Computed values

With PBEsol+DMFT, we obtain for Ru2Cu (space group No. 194) a calculated E_gap of 0.00 eV. With r2SCAN+D3(BJ), we obtain for the (101) surface of Nb5IrRh4 (space group P4/mmm) (11.2 Å film) a calculated E_gap of 0.00 eV. Calculations on UIr6Ge6 (space group No. 191) with PBEsol (remark: not the ground state) yield a calculated E_gap of 0.00 eV. Calculations on MnBr2Cl2 (space group No. 15) with HSE06 yield a calculated E_gap of 0.96 eV. With HISS, we obtain for MgLaSn (space group I4/mmm) a calculated E_gap of 0.00 eV. With rev-vdW-DF2, we obtain for a freestanding sheet of ordered Hf0.8Zr0.2Se2 (space group No. 12) (2-layer-thick film) a calculated E_gap of 0.41 eV. With HSE06, we obtain for ScTa3O9 (space group No. 26) a calculated E_gap of 5.01 eV. Calculations on NbCoNiAl (space group No. 216) with PBEsol+DMFT yield a calculated E_gap of 0.00 eV. With HSE06, we obtain for Ni2MnS4 (space group Imma) a calculated E_gap of 0.00 eV. With r2SCAN+rVV10, we obtain for ScZr2Sb (space group No. 131) a calculated E_gap of 0.00 eV. Calculations on the (11-20) CaSnO3 surface (space group No. 148) (film thickness 8.3 Å) with r2SCAN yield a calculated E_gap of 2.69 eV. Experiment gives bulk CaSnO3 (R-3) a band gap of 4.4 eV (powder, optical absorption). Calculations on C3H4N2S (space group No. 61) with r2SCAN+rVV10 yield a calculated E_gap of 3.44 eV.